First-principles data

BaCu2O2 (I41/amd), Cu on Ba's site by r²SCAN with HSE06 band edges -> number of unpaired electrons (q = 0) 1, number of unpaired electrons (q = -1) 0.00
Hf2RuCu (P4/mmm) by r2SCAN meta-GGA -> DOS within ~0.2 eV of E_F 0.652 states/eV per atom, avg. Fermi velocity v_F 3.751 10⁵ m/s, intraband plasma frequency ω_p (isotropic average) 4.455 eV, in-plane Drude plasma frequency 4.468 eV, unscreened plasma frequency along c 4.431 eV, ρ × λ (directional average) 11.53 10⁻¹⁶ Ω m²
C5H12N2O (C2/c) by r²SCAN+rVV10 -> density of states effective mass for electrons 1.1 m_e, electron effective density of states (Nc) at 300 K 3e+19 cm^-3, energy of the next conduction band above the lowest one 0.34 eV, hole effective mass m_h* 3.7 m_e, density of states effective mass of holes 6.6 m_e, N_v at 300 K 4.2e+20 cm^-3
tetragonal Al3InAg4Ca2 (P-4m2) by r2SCAN meta-GGA -> V_zz at the Ca nucleus 0.86 ×10²¹ V/m², asymmetry parameter of the electric field gradient at Ca 0.16, Ca NQCC (absolute value) 0.853 MHz, highest pure quadrupole resonance frequency of calcium 0.182 MHz, V_zz at the In nucleus -4.09 ×10²¹ V/m², asymmetry parameter of the electric field gradient at In 0.00
tetragonal Sn3Rh4ScSr2 (P-4m2) by r2SCAN meta-GGA -> Sc NQCC (absolute value) 15.3 MHz, highest pure quadrupole resonance frequency of scandium 3.27 MHz
Ba2YInSe5 (Cmc21) by r²SCAN+D4 -> volume per atom 30.0 Å³ per atom; vs observed: volume 29.37 Å³/atom (153 K, diffraction)
rhombohedral Sn2Rb2O3 (R-3m) by r2SCAN meta-GGA -> 2p orbital population per O atom (occupied states) 5.1, barycentre of the filled part of the O 2p band referenced to the valence band edge E_v -3.46 eV
orthorhombic zirconium nitride bromide (Pmmn), evaluated at temperature T = 300 K by r²SCAN+rVV10 -> lattice thermal conductivity 7.7 W/(m·K), κ_L (isotopically pure) 7.8 W/(m·K), phonon thermal conductivity κ_ph in grains of size 100 nm 5.6 W/(m·K), lattice component of thermal diffusivity 4.8 mm²/s, C_V per unit volume 1.59 MJ/(m³ K), heat-capacity-weighted anharmonic phonon linewidth as a percentage of frequency 2.0
CoSbAsO6 (P-31c), at 600 K by r²SCAN+U -> phonon frequency below which 50% of the heat is carried 83 cm^-1, phonon frequency below which 90% of the heat is carried 268 cm^-1
C49 titanium disilicide (Cmcm), (151) facet by r2SCAN meta-GGA -> workfunction 4.38 eV; vs observed: TiSi2 (Fddd): work function 3.95 eV
tetragonal HfCu4Te4 (I-42m), (001) facet, Cu-terminated, with 2 Te beneath by r²SCAN+rVV10 -> E_surf 0.60 J m-2
MgP2 (C2/c) by r2SCAN meta-GGA -> mass density 2.15 g/cm3, E_hull (compound itself excluded from the hull) 96 meV atom⁻¹, E_coh per atom 3.28 eV atom⁻¹
P4/mbm Nb3Si2(100) grown on Fm-3m TaN(100) by r²SCAN+rVV10 -> work of separation (WoS) 3.20 J m-2, minimum distance across the interface d_min 2.16 angstrom, contact potential V_c 0.266 eV
Ni2In-type GaPtMn by r2SCAN meta-GGA -> max. atomic moment 4.04 Bohr magnetons, magnetization 1.05 T, magnitude of the spin polarization at the Fermi level 2 %, min(E_non-FM) − E_FM 8 meV per magnetic atom; vs observed: saturation moment per atom 1.05 μB (Ni2In type, powder, magnetometry)
tetragonal In4CuY5 (P4/mmm) by r2SCAN meta-GGA -> G 30.9 GPa, elastic modulus (E) 79.9 GPa, Poisson's ratio (μ) 0.29, mass density 6.34 g/cm3, bulk modulus B 64.4 GPa, universal anisotropy index (5G_V/G_R + K_V/K_R − 6) 1.4
tetragonal Ni2ZrSi2 (P4/nmm) by r2SCAN meta-GGA -> bulk modulus B 188 GPa